Calculated properties

| formula | space group | theory | E_f [eV/atom] | expt. |
|---|---|---|---|---|
| Mg5TiAl2 | C222 | SOGGA | 0.1 | - |
| InGaAsP | P-4m2, #115 | HSE06 hybrid DFT | -0.4 | - |
| FrSbCl4 | C2/m, #12 | r2SCAN+rVV10 | -1.6 | - |
| Sr4ZrN4 | P-1, #2 | r2SCAN meta-GGA | -1.1 | - |
| RbSnICl2 | P21/m, #11 | r2SCAN+rVV10 | -1.5 | - |
| Ir4Zn5Ga | C2/m, #12 | r2SCAN meta-GGA | -0.3 | - |
| Sc5Ga3 | P63/mcm | r2SCAN meta-GGA | -0.6 | formation enthalpy -475 kJ/mol, or -0.616 eV per atom (by high-temperature direct synthesis calorimetry) |
| CaHf2N3 | P-3m1, #164 | r2SCAN meta-GGA | -1.9 | - |
| Ba2Ir2CoRhB4 | C222, #21 | r2SCAN+rVV10 | -0.5 | - |
| TaFeOsGa | F-43m, #216 | r2SCAN meta-GGA | -0.3 | - |
| Hf2RuPd | Fm-3m, #225 | r2SCAN meta-GGA | -0.7 | - |
| Ti2GaC | R3m | r2SCAN meta-GGA | -0.8 | - |